According to DFT-PBE, ordered InP0.5As0.5 (No. 31) (uniaxial strain ∥ [100]: -1%) has a cell length a of 4.240 Å, a length of lattice vector b of 8.586 Å, a lattice parameter c of 6.083 Å, a theoretical density of 5.031 g/cm^3, a mean nearest-neighbour distance of 2.597 Å and a shortest In nearest-neighbour distance of 2.578 Å. According to r²SCAN+rVV10, B2 RuV (No. 221) (NSP calculation) has a cell volume per atom of 13.2 Å^3/atom. As measured, RuV (Pm-3m) has a volume of 13.37 Å³/atom (diffraction). At the DFT-r2SCAN level, NbSiC2 (P3m1) shows an elastic tensor component C13 of 114.8 GPa, an elastic tensor component C33 of 375.9 GPa, an elastic tensor component C44 of 66.22 GPa, a Drude plasma energy ħω_p averaged over directions of 3.930 eV, a Drude ħω_p (ab-plane component) of 3.791 eV and an unscreened plasma frequency along c of 4.194 eV. According to PET-OMat-S (machine-learned potential), CNTi3 (No. 160) (remark: doubtful: the cell is unstable against strain in DFT) has a K0 of 170 GPa. At the DFT-PBEsol level, Sr2AsBr (R-3m) shows a Debye temperature from elastic constants of 217.4 K. According to DFT-r2SCAN, AuB2Fe3 (No. 191) has a theoretical density of 9.81 g/cm^3, a ΔE vs. competing phases of 295 meV/atom, a crystal binding energy relative to isolated atoms of 4.88 eV atom⁻¹ and an electronic DOS g(EF) of 0.72 per eV per atom. At the r²SCAN with independent particles and HSE06's gap, at 589 nm level, K6SrO4 (P-43m) shows a double refraction at 589 nm (if that is longer than the direct-gap wavelength) of 0.000 and a refractive index at 589 nm (for photon energies below the direct gap) of 1.71. According to DFT-PBEsol, D022 titanium trialuminide (uniaxial strain ∥ [001]: +1.6%) has an electronic density of states near the Fermi level (within about 0.2 eV) of 0.410 states/eV per atom, an average Fermi velocity of 4.846 10⁵ m/s, a Drude plasma energy ħω_p averaged over directions of 4.293 eV, a Drude ħω_p (ab-plane component) of 4.443 eV, an unscreened plasma frequency along c of 3.974 eV and an orientation-averaged ρλ product of 14.56 10⁻¹⁶ Ω m². According to DFT-r2SCAN, Si: silicon with 3 As added and 2 Si removed, in charge state +2, structure e4be3a has a ΔE vs. initial structure of -0.96 eV. According to DFT-r2SCAN, Ni at the Fe position in CoFe2Mn (No. 10) (doped with 25% nickel) has an electronic density of states near the Fermi level (within about 0.4 eV) of 0.572 states/eV per atom, a spin polarization near the Fermi level of -45.42 %, a total magnetization of the cell of 19.56 μB and a largest single-site spin moment (m_max) of 3.325 μB. At the DFT-HSE06 level, FeNaO5P (No. 1) shows a total magnetic moment per atom of 0.00 μB per atom. According to DFT-PBE, alpha-scandium (uniaxial strain ∥ [0001]: -4.5%) (remark: without LO-TO splitting) has a highest-frequency Γ mode without LO–TO splitting of 270 1/cm. As measured, unstrained Sc (P63/mmc) has a highest zone-centre phonon of 230.5 cm⁻¹ (inelastic neutron scattering). At the r²SCAN+U level, potassium monoferrite (KFeO2) (No. 155) shows a maximum on-site magnetic moment of 3.66 μB, a saturation magnetisation μ_0M_s of 0.00 T and a min(E_non-FM) − EFM of -339 meV per magnetic atom. As measured, KFeO2 (Pbca) has an ordered moment of 3.91 μB (for Fe). At the r²SCAN+D4 level, PtSSe (No. 156) shows a cell volume per atom of 20.1 Å^3/atom. According to DFT-PBEsol, ordered Mg0.5Zn0.5Se (No. 186) has a static dielectric constant κ of 8.8. At the DFT-PBE level, BaLi2Mg2Si2 (No. 166) shows a theoretical density of 2.70 g/cm^3, a ΔE vs. competing phases of -4 meV/atom, a crystal binding energy relative to isolated atoms of 2.78 eV atom⁻¹ and an electronic DOS g(EF) of 0.12 per eV per atom. According to DFT-r2SCAN, F6NaSr3 (No. 166) has a lowest of the three principal plasma energies of 0.02 eV and a solar absorptance αs (flat surface) of 67 %. According to DFT-r2SCAN, AsGdPd (No. 62) (remark: the magnetic order is undecided) has a maximum on-site magnetic moment of 7.04 μB, a saturation magnetisation μ_0M_s of 1.39 T, a Fermi-level spin polarization magnitude of 48 % and a min(E_non-FM) − EFM of 0.0 meV per magnetic atom. At the r²SCAN+rVV10 level, Y3CI3 (P21/m) shows a cell volume per atom of 28.1 Å^3/atom. At the DFT-PBE level, CrN2V (No. 187) shows a cell volume per atom of 8.3 Å^3/atom. According to PBE+D3(BJ), a freestanding sheet of germanium disulphide (GeS2) (No. 137) (1 ML) has a cleavage energy Ecl of 0.31 J m⁻². At the DFT-PBEsol level, zinc-blende AlP (F-43m) (-1% biaxial strain in the (001) plane) shows a cell volume per atom of 20.3 Å^3/atom. According to PBE+D3(BJ), ZrWAg2S4 (P3m1) (at 1 GPa) has a cell volume per atom of 18.0 Å^3/atom. According to PET-OMat-S+D3(BJ) (machine-learned potential), Al3As2P (No. 156) (-1% isotropic strain within the (10-10) plane) has a total energy per atom referenced to zero strain of 2.070 meV/atom and a mean in-plane normal stress in the tension-positive convention of -1.527 GPa.